compound & space group & system & method & remark & result & experiment \\
\hline
LaRhAsO & P4/nmm & - & DFT (r2SCAN) & - & mean atomic volume 18 Å³/atom & - \\
CsNpF$_6$ & R$\bar{3}$ & - & DFT (r2SCAN) & - & calculated density 5.23 g/cm^3; E$_{hull}$ (compound itself excluded from the hull) -37 meV per atom; cohesive energy 4.84 eV/atom & - \\
CoPt2Ni & Pmmm & - & DFT (PBEsol) & - & ΔE$_f$ -0.1 eV/atom & - \\
Ca4SO3 & Pm-3m & - & PET-MAD-S 1.6 (machine-learned potential) & - & mean atomic volume 17 Å³/atom & - \\
Ga2Si4O11 & P1 & - & DFT (r2SCAN) & without LO-TO splitting & ω$_{max}$(Γ) 1199 cm-1 & - \\
Pa$_2$InGe$_2$ & P4/mbm & - & DFT (r2SCAN) & - & shear modulus 49 GPa; modulus of elasticity 125 GPa & - \\
MgZnO$_2$(110) slab & P4/mmm & slab thickness = 6.4 Å & PBE+D3 & - & theoretical smallest direct gap 2.713 eV & MgZnO2 (alloy, P63mc): band gap = 4.5 eV (film) \\
RaPb$_2$F$_6$ & Immm & temperature: 300 & PET-MAD, anharmonic (SCPH), on a structure that the potential relaxed and DFT didn't & - & static frequency of the softest supercell mode at 300 K from SCPH with an MLIP 17 cm-1; static-limit frequency of the lowest-lying mode that doubles the unit cell, from SCPH at 300 K with a machine-learned force field 28 cm-1; anharmonicity measure σ^A at 300 K (SCPH, MLIP) 0.46; MLIP-based SCPH lattice vibrational free energy at 300 K -37.8 meV per atom; dynamical stabilization temperature (SCPH, machine-learned potential) 0.0 K & - \\
Cr$_3$Re$_2$C$_3$ & P$\bar{6}$m2 & - & DFT (r2SCAN) & - & total magnetic moment per atom 0.0 Bohr magnetons per atom & - \\
SrCuSi(0001) slab & P6$_3$/mmc & - & r²SCAN+rVV10 & - & work function φ 1.9 eV & - \\
HgZnSe$_2$ & P3m1 & - & PET-OMAD-S (machine-learned potential) & without LO-TO splitting & ω$_{max}$(Γ) 207 cm-1 & - \\
Ge$_3$Si & Pmn2$_1$ & uniaxially strained by +0.75% along [001] & DFT (LDA) & - & mean atomic volume 21 Å³/atom & - \\
SrPtP & P6$_3$/mmc & - & r²SCAN+rVV10 & - & photon-energy span of the optically clear window above the lowest-lying plasmon mode 0.00 eV; hyperbolic window width ΔE 1.03 eV; chroma C* 14; L* colour parameter 81; CIELAB a* -2; b* 13 & - \\
UZr$_3$N$_4$ & R$\bar{3}$m & - & DFT (r2SCAN) & - & calculated density 9.30 g/cm^3; E$_{hull}$ (compound itself excluded from the hull) -3 meV per atom; cohesive energy 7.08 eV/atom; N(E$_F$) 0.41 per eV per atom & - \\
Cu$_2$UO$_2$Cl$_4$ & I4/m & - & hybrid DFT (HSE06) & - & theoretical direct gap E$_g$^dir 2.47 eV & - \\
La$_4$NTe$_4$ & P$\bar{4}$3m & - & r²SCAN+rVV10 & - & calculated density 6.43 g/cm^3; E$_{hull}$ (compound itself excluded from the hull) 44 meV per atom; cohesive energy 5.38 eV/atom; N(E$_F$) 0.24 per eV per atom & - \\